Formula, Space group, Case, Method, Remark, Result, measured
Ba2CuAs3, Fmmm, -, r2SCAN+rVV10, -, volume 26.9 Å3/atom, -
AgGeSbO5, C2/c, Ag on Sb's site, r2SCAN with HSE06 band edges, further charges may be stable, structural relaxation energy after a defect of charge -1 captures a hole 0.41 eV, -
Ge3SeS5, R3, on the lattice of Pt3SeS5, rVV10, without LO-TO splitting, highest Γ-point phonon frequency 312 1/cm, -
SbN2Se2, C2/m, -, r2SCAN+rVV10, -, visible transmittance T_vis at a film thickness of 10 nm 65 %; energy width ΔE of the hyperbolic window 0.67 eV; average interband dielectric loss factor ε″ over the 800–2500 nm band 0.31, -
CuBe2GaTe4, I-42m, 600 K, r2SCAN+rVV10, -, frequency below which phonons contribute 50% of κ_L in 100 nm grains 60 1/cm; frequency below which phonons contribute 90% of κ_L in 100 nm grains 115 1/cm, -
amorphous Si70Ti21Al9 oxide, -, -, r2SCAN+rVV10, a learned potential made the glass, high-frequency dielectric constant ε_∞ 2.55; ε(0) 5.44, -
LaAs2P3, P21/m, "S on P's site, site 2e at 0.28 0.25 0.93, in the growth that favours it most", r2SCAN with HSE06 band edges, -, formation energy ΔE_f with the Fermi level at the center of the bandgap 1.92 eV, -
chromium germanium telluride (CrGeTe3), R-3, -, r2SCAN+rVV10, -, K/G 1.61; longitudinal sound velocity 3.06 km s⁻¹; transverse acoustic velocity 1.78 km s⁻¹; average speed of sound 1.98 km s⁻¹; Debye characteristic temperature 193 K; minimum lattice thermal conductivity 0.40 W/(m·K), "longitudinal speed of sound 3.206 km/s (polycrystal), transverse speed of sound 1.521 km/s (polycrystal), mean speed of sound 1.693 km/s (polycrystal, Debye average of longitudinal and transverse speeds), Debye temperature 198 K (layered rhombohedral, single crystal, calorimetric, specific heat)"
Cu2HfIn, Fm-3m, -, r²SCAN, -, unscreened plasma energy of the conduction electrons 5.58 eV; lowest bulk plasmon energy 13.82 eV; onset of interband transitions 0.42 eV; plasmonic FOM (−Re ε/Im ε) at 633 nm 0.02; opaque-surface solar absorptance α_sol 48 %; visible transmittance T_vis at a film thickness of 10 nm 32 %, -
Ti6TaAl5, Cmmm, -, r²SCAN, -, energy width ΔE of the hyperbolic window 0.00 eV; average interband dielectric loss factor ε″ over the 800–2500 nm band 37, -
Mn2GeSe4, I-42m, under uniaxial strain of -1.6% in the [001] direction, GGA-PBEsol, -, uniaxial normal stress (compression negative) -0.319 GPa, -
Tl2AcSbTe4, P2/m, -, r2SCAN+rVV10, -, electron effective mass m* 0.17 m_e, -
K3MnF6, P21/c, -, r2SCAN+U, -, electron effective mass m* 15.00 m_e, -
Sr2Au2Ga3, C2/m, -, r²SCAN, -, ρλ product along the least favorable axis 58.8 ×10⁻¹⁶ Ω m², -
monoclinic Te2O5(100) covered by orthorhombic Ca2Si(001), -, -, r2SCAN+rVV10, -, work of separation (WoS) 4.94 J/m²; shortest nearest-neighbour distance across the interface 1.66 angstrom; interfacial dipole -3.07 eV, -
Y2Zr3Rh2, C2/m, -, r²SCAN, -, interband contribution to ε_2 at 3 eV 14; interband contribution to ε_2 at 5 eV 7.8, -
rhombohedral LaAlO3, R-3c, +0.8% biaxial strain in the (10-10) plane, LDA, -, calculated smallest direct gap 3.719 eV, "unstrained LaAlO3 (perovskite, R-3c): band gap 5.6 eV"
Mg5ZnO6, C2/m, -, r²SCAN, -, elastic constant C11 347 GPa; elastic constant C12 90.7 GPa; elastic constant C13 74.0 GPa; elastic constant C22 349 GPa; elastic constant C23 73.8 GPa; elastic constant C33 364 GPa, -
La2MgIr4As3, P-4m2, -, r²SCAN, -, N(E_F) 0.34 per eV per atom, -
Nb deposited on GaP(110), -, -, r2SCAN with HSE06 band edges, this method failed a lab check: a barrier's change between two contacts on one III–V crystal; this method failed a lab check: a barrier's change between two nitrides or other such compounds on Si or Ge, E_c − E_F at the interface 1.27 eV; E_F − E_v at the interface 0.965 eV, -
SrBi2O3(TeO3), R3, -, r2SCAN + spin-orbit coupling, -, spin splitting ΔE_VB 6 meV; coefficient α of the SOC-induced valence-band spin splitting 0.13 eV Å; conduction-band spin splitting Δ_c 660 meV, -
BaCaSn, P4/nmm, -, HSE, -, calculated minimum vertical gap between the valence and conduction bands 0.65 eV; calculated E_gap with SO coupling 0.50 eV; calculated smallest same-k valence-to-conduction gap with SOC 0.52 eV, -
Cr2TaSe6, C2/m, -, r2SCAN+rVV10, -, modulus of the tantalum nuclear quadrupole coupling e²Qq/h 1147 MHz; highest Ta NQR frequency 238 MHz, -
vanadium dioxide(M1), P21/c, -, r2SCAN+U, -, K_0 197 GPa, "bulk modulus 194 GPa (monoclinic M1, single crystal, 300 K, single-crystal XRD equation of state)"